Calculated properties

crystal; symmetry; case; functional; remark; result; experiment
monoclinic Mo2Se3Te; C2/m, monoclinic; free-standing 2D crystal, 2-layer slab; optB88-vdW; -; calculated band gap 0.87 eV; Mo2Se3Te (alloy, P63/mmc): optical gap 1.42 eV (1 layer, photoluminescence peak)
hexagonal AsGa2Ti6; P-62m, hexagonal; -; DFT (r2SCAN); -; states at the Fermi level 0.76 per eV per atom; -
cubic CoCuInTi; F-43m, cubic; -; DFT (r2SCAN); -; "reflectance (450 nm) 43 %; reflectance (550 nm) 45 %; reflectance (633 nm) 44 %; reflectance (650 nm) 46 %"; -
Ac3Si2S8I; C2/c; S on Si's site; r²SCAN+rVV10 with HSE06 band edges; further charges may be stable; "zero phonon line (electron capture at charge -1) 2.06 eV; relaxation energy (electron capture at charge -1) 0.82 eV; mean phonon energy (electron capture at charge -1) 29 meV; lower bound on the Huang Rhys factor (electron capture at charge -1) 28.2; classical barrier to nonradiative capture (electron capture at charge -1) 0.47 eV; emission peak if radiative (electron capture at charge -1) 1.24 eV"; -